We ran PBEsol on antifluorite Na2S and found that its Poisson's ratio (Hill average) is 0.241, its longitudinal speed of sound in a polycrystal is 5.373 km/s, its transverse speed of sound in a polycrystal is 3.137 km/s and its elastic Debye temperature is 364.5 K. We ran PBE on cubic FeCoAl2 [Fm-3m, #225] and found that its Poisson's ratio (Hill average) is 0.229, its longitudinal speed of sound in a polycrystal is 7.523 km/s, its transverse speed of sound in a polycrystal is 4.460 km/s and its elastic Debye temperature is 648.0 K. Measurements on BaSnO3 (Pm-3m) find a Poisson's ratio of 0.22 (cubic, ceramic, 298 K, about 95% dense, derived from measured E and G), a longitudinal speed of sound of 6150 m/s (cubic, single crystal, 298 K), a transverse speed of sound of 3333 m/s (cubic perovskite) and a Debye temperature of 522 K (ceramic, from elastic constants, 95% dense, ultrasonic pulse-echo). We ran PBE on cubic BaSnO3 and found that its Poisson's ratio (Hill average) is 0.231, its longitudinal speed of sound in a polycrystal is 6.102 km/s, its transverse speed of sound in a polycrystal is 3.609 km/s and its elastic Debye temperature is 487.2 K. We ran PBEsol on antifluorite K2Se [Fm-3m] and found that its Poisson's ratio (Hill average) is 0.290, its longitudinal speed of sound in a polycrystal is 3.531 km/s, its transverse speed of sound in a polycrystal is 1.921 km/s and its elastic Debye temperature is 192.6 K. As measured, unstrained CdTe (F-43m) has a Poisson's ratio of 0.4, a longitudinal speed of sound of 3.08 km/s and a Debye temperature of 158 K. As measured, unstrained CdTe (zincblende, F-43m) has a transverse speed of sound of 1.7 km/s (300 K). When zinc-blende CdTe [F-43m, #216] (+1.5% biaxial strain in the (001) plane) is calculated with PBEsol, the Poisson's ratio (Hill average) is 0.341, the longitudinal speed of sound in a polycrystal is 3.196 km/s, the transverse speed of sound in a polycrystal is 1.568 km/s and the elastic Debye temperature is 160.8 K. As measured, Sn (I41/amd) at ambient pressure has a Poisson's ratio of 0.36, a longitudinal speed of sound of 3.32 km/s (293 K, isotropic solid) and a transverse speed of sound of 1.67 km/s (polycrystal, 295 K). As measured, Sn (gray, Fd-3m) at ambient pressure has a Debye temperature of 210 K. We ran PBEsol on alpha-Sn [Fd-3m] (at 4 GPa) and found that its Poisson's ratio (Hill average) is 0.337, its longitudinal speed of sound in a polycrystal is 3.843 km/s, its transverse speed of sound in a polycrystal is 1.905 km/s and its elastic Debye temperature is 199.8 K. In the lab, SnF2 (monoclinic, C2/c) shows a Poisson's ratio of 0.216 (single crystal, 293 K, Hill average of single-crystal constants, ultrasonic pulse) and a Debye temperature of 198.4 K (single crystal, 293 K, from elastic constants, from Hill average velocities). We ran PBEsol on SnF2 [Fm-3m] and found that its Poisson's ratio (Hill average) is 0.372, its longitudinal speed of sound in a polycrystal is 4.525 km/s, its transverse speed of sound in a polycrystal is 2.043 km/s and its elastic Debye temperature is 270.9 K. Experiment gives NaCl (Fm-3m) a Poisson's ratio of 0.26 (single crystal, 300 K, isotropic average of handbook single-crystal elastic constants), a longitudinal speed of sound of 4.5 km/s (halite, isotropic polycrystalline average), a transverse speed of sound of 2.65 km/s (halite) and a Debye temperature of 280 K (halite). We ran LDA on rock-salt NaCl [Fm-3m, #225] and found that its Poisson's ratio (Hill average) is 0.267, its longitudinal speed of sound in a polycrystal is 4.857 km/s, its transverse speed of sound in a polycrystal is 2.738 km/s and its elastic Debye temperature is 331.4 K. When antifluorite Li2Se [Fm-3m, #225] is calculated with PBE, the Poisson's ratio (Hill average) is 0.190, the longitudinal speed of sound in a polycrystal is 4.922 km/s, the transverse speed of sound in a polycrystal is 3.046 km/s and the elastic Debye temperature is 381.1 K. We ran PBEsol on rock-salt CaTe [Fm-3m, #225] and found that its Poisson's ratio (Hill average) is 0.240, its longitudinal speed of sound in a polycrystal is 4.091 km/s, its transverse speed of sound in a polycrystal is 2.394 km/s and its elastic Debye temperature is 251.2 K. When PbSe (Fm-3m) at ambient pressure is measured, the Poisson's ratio is 0.29 (300 K, from measured sound speeds, ultrasonic pulse-echo). When PbSe (NaCl type, Fm-3m) at ambient pressure is measured, the longitudinal speed of sound is 3220 m/s and the transverse speed of sound is 1760 m/s. When PbSe (rock salt, Fm-3m) at ambient pressure is measured, the Debye temperature is 153 K (ceramic, calorimetric, low-temperature heat capacity). When rock-salt PbSe (at 2 GPa) is calculated with PBE, the Poisson's ratio (Hill average) is 0.274, the longitudinal speed of sound in a polycrystal is 3.399 km/s, the transverse speed of sound in a polycrystal is 1.897 km/s and the elastic Debye temperature is 205.1 K. When ScN (Fm-3m) is measured, the Debye temperature is 721 K. When rock-salt ScN is calculated with PBEsol, the Poisson's ratio (Hill average) is 0.191, the longitudinal speed of sound in a polycrystal is 9.979 km/s, the transverse speed of sound in a polycrystal is 6.165 km/s and the elastic Debye temperature is 905.3 K. Measurements on CaO (Fm-3m) find a Poisson's ratio of 0.21 (isotropic average of measured elastic constants), a longitudinal speed of sound of 8.118 km/s (rock salt, 298 K, Hill average of single-crystal constants, ultrasonic pulse), a transverse speed of sound of 4.928 km/s (rock salt, single crystal, 298 K, Hill average from single-crystal constants, ultrasonic pulse) and a Debye temperature of 673 K (rock salt, single crystal, 298 K, from elastic constants, Hill average from single-crystal constants). We ran PBEsol on B1 CaO and found that its Poisson's ratio (Hill average) is 0.219, its longitudinal speed of sound in a polycrystal is 8.069 km/s, its transverse speed of sound in a polycrystal is 4.841 km/s and its elastic Debye temperature is 667.7 K. Measurements on unstrained CdSe (P63mc) find a Poisson's ratio of 0.37, a longitudinal speed of sound of 3.68 km/s (polycrystal, 295 K, ultrasonic pulse-echo), a transverse speed of sound of 1.622 km/s (polycrystal, 295 K, ultrasonic pulse-echo) and a Debye temperature of 181 K. When zinc-blende CdSe (-0.8% uniaxial strain along [001]) is calculated with PBEsol, the Poisson's ratio (Hill average) is 0.367, the longitudinal speed of sound in a polycrystal is 3.596 km/s, the transverse speed of sound in a polycrystal is 1.648 km/s and the elastic Debye temperature is 181.7 K. When cubic W3Ni [Pm-3m, #221] is calculated with PBEsol, the Poisson's ratio (Hill average) is 0.364, the longitudinal speed of sound in a polycrystal is 4.837 km/s, the transverse speed of sound in a polycrystal is 2.234 km/s and the elastic Debye temperature is 307.8 K. We ran PBEsol on zinc-blende BeTe and found that its Poisson's ratio (Hill average) is 0.225, its longitudinal speed of sound in a polycrystal is 4.725 km/s, its transverse speed of sound in a polycrystal is 2.816 km/s and its elastic Debye temperature is 330.7 K. We ran PBE on cubic Y4P2Se3 [P-43m, #215] and found that its Poisson's ratio (Hill average) is 0.424, its longitudinal speed of sound in a polycrystal is 3.644 km/s, its transverse speed of sound in a polycrystal is 1.322 km/s and its elastic Debye temperature is 140.6 K. Measurements on NbFeSb (F-43m) at ambient pressure find a Debye temperature of 375 K (polycrystal, calorimetric, C/T vs T² fit below 11 K). When NbFeSb half-Heusler (at 3 GPa) is calculated with PBEsol, the Poisson's ratio (Hill average) is 0.300, the longitudinal speed of sound in a polycrystal is 5.975 km/s, the transverse speed of sound in a polycrystal is 3.194 km/s and the elastic Debye temperature is 415.1 K. Experimentally, Si (Fd-3m) has a Poisson's ratio of 0.23 (polycrystal), a Vickers hardness of 12 GPa, a longitudinal speed of sound of 9 km/s (cubic), a transverse speed of sound of 5.3 km/s (cubic) and a Debye temperature of 625 K (diamond, mean value). We ran r2SCAN on Si-I and found that its Poisson's ratio (Hill average) is 0.214, its Vickers hardness (empirical estimate) is 10.35 GPa, its longitudinal speed of sound in a polycrystal is 9.027 km/s, its transverse speed of sound in a polycrystal is 5.446 km/s and its elastic Debye temperature is 658.5 K. Experiment gives CsI (CsCl structure, Pm-3m) a longitudinal speed of sound of 2.212 km/s (polycrystal, derived from elastic constants and density, VRH average) and a transverse speed of sound of 1.267 km/s (polycrystal, derived from elastic constants and density, VRH average). Experiment gives CsI (CsCl type, Pm-3m) a Debye temperature of 101 K (298 K, diffraction, X-ray Debye-Waller factors). Experiment gives CsI (cubic, Pm-3m) a Poisson's ratio of 0.27 (polycrystal, 293 K). When cubic CsI [Fm-3m, #225] is calculated with PET-OMAD-S (machine-learned potential), the Poisson's ratio (Hill average) is 0.320, the longitudinal speed of sound in a polycrystal is 1.914 km/s, the transverse speed of sound in a polycrystal is 0.985 km/s and the elastic Debye temperature is 86.06 K. Experiment gives RbF (Fm-3m) a Poisson's ratio of 0.276 (298.15 K), a longitudinal speed of sound of 3.42 km/s (rock salt, polycrystal), a transverse speed of sound of 1.828 km/s (rock salt, 295 K, Hill average of single-crystal constants, ultrasonic pulse) and a Debye temperature of 216 K (NaCl structure, 298 K, from Debye-Waller factors, X-ray/neutron diffraction or Mossbauer). We ran PET-OMAD-S (machine-learned potential) on rock-salt RbF [Fm-3m] and found that its Poisson's ratio (Hill average) is 0.278, its longitudinal speed of sound in a polycrystal is 3.513 km/s, its transverse speed of sound in a polycrystal is 1.949 km/s and its elastic Debye temperature is 230.3 K. We ran LDA on rock-salt SrSe [Fm-3m, #225] and found that its Poisson's ratio (Hill average) is 0.240, its longitudinal speed of sound in a polycrystal is 4.372 km/s, its transverse speed of sound in a polycrystal is 2.557 km/s and its elastic Debye temperature is 275.7 K.